Simulation summary

PET-OMAD-S (machine-learned potential) run on CaCN2 [R-3m] finished: lowest optical phonon at the zone centre (negative if imaginary) = 245.0 cm⁻¹, mean linear thermal expansion coefficient at 300 K = 8.443 10⁻⁶/K, thermal expansion coefficient across the c axis at 300 K = 9.238 10⁻⁶/K, thermal expansion coefficient along the c axis at 300 K = 6.854 10⁻⁶/K, mean Grüneisen parameter at 300 K = 0.836, heat capacity at constant pressure at 300 K = 69.36 J/(mol K) [expt.: heat capacity = 83.24 J/(mol K) (298.15 K)]
DFT-PBEsol run on ordered BeTe0.25S0.75 [P-43m, #215] finished: mean linear thermal expansion coefficient at 300 K = 6.863 10⁻⁶/K, mean Grüneisen parameter at 300 K = 0.877, heat capacity at constant pressure at 300 K = 38.20 J/(mol K), entropy at 298.15 K = 36.54 J/(mol K)
a learned potential, harmonic, on a structure that the potential relaxed and DFT didn't run on TiNF [Pmmn, #59] finished: ratio of the lowest phonon gap's upper edge to its lower (1 if there is no gap) by a learned potential = 1, zero-point energy by a learned potential = 70.5 meV per atom, vibrational entropy at 298 K by a learned potential = 52.8 J/(mol K)
DFT-PBEsol run on hcp Sr finished: entropy at 298.15 K = 54.57 J/(mol K) [expt.: Sr (Fm-3m): standard entropy = 55.69 J/(mol K) (298 K)]
DFT-PBEsol run on Ni3CoSi8 [Pm-3m, #221] finished: mean linear thermal expansion coefficient at 300 K = 9.291 10⁻⁶/K, mean Grüneisen parameter at 300 K = 1.681, heat capacity at constant pressure at 300 K = 257.5 J/(mol K), entropy at 298.15 K = 240.2 J/(mol K)
PBEsol, quasi-harmonic to first order, at constant pressure, with the electrons' part, if any run on SnNbTa [Cmcm, #63] finished: heat capacity at constant pressure at 300 K by PBEsol = 73.2 J/(mol K)
PBEsol, harmonic, at constant volume run on TaOsSb [F-43m], element: Sb finished: harmonic heat capacity at 298 K by PBEsol = 71.1 J/(mol K)
a learned potential, harmonic, at constant volume, on a structure that the potential relaxed and DFT didn't run on Mg2BaP2 [P-3m1, #164], element: Ba finished: harmonic heat capacity at 298 K by a learned potential = 113.5 J/(mol K)
a learned potential, harmonic, on a structure that the potential relaxed and DFT didn't run on Ga2BAs3O12 [I-4, #82] finished: ratio of the lowest phonon gap's upper edge to its lower (1 if there is no gap) by a learned potential = 1.26, zero-point energy by a learned potential = 89.1 meV per atom, vibrational entropy at 298 K by a learned potential = 308 J/(mol K)
DFT (LDA) run on rock-salt LiH (remark: doubtful) finished: mean linear thermal expansion coefficient at 300 K = 25.36 10⁻⁶/K, mean Grüneisen parameter at 300 K = 1.071, heat capacity at constant pressure at 300 K = 26.62 J/(mol K), entropy at 298.15 K = 17.242 J/(mol K) [expt.: linear thermal expansion coefficient = 42 10⁻⁶/K (298 K, X-ray lattice constant), heat capacity = 27.9 J/(mol K) (298.15 K), standard entropy = 20.01 J/(mol K) (298 K)]
a learned potential, harmonic, on a structure that the potential relaxed and DFT didn't run on TlNiCoSe2 [I-4m2] finished: ratio of the lowest phonon gap's upper edge to its lower (1 if there is no gap) by a learned potential = 1.07, zero-point energy by a learned potential = 24.7 meV per atom, vibrational entropy at 298 K by a learned potential = 208.5 J/(mol K)
self-consistent phonons (a learned potential corrected by PBEsol, on DFT's structure as the potential relaxed it when warm) run on NaN3 [P63/mmc, #194], temperature: 600 finished: vibrational entropy at 600 K by SCPH in a potential corrected to PBEsol = 145.2 J/(mol K)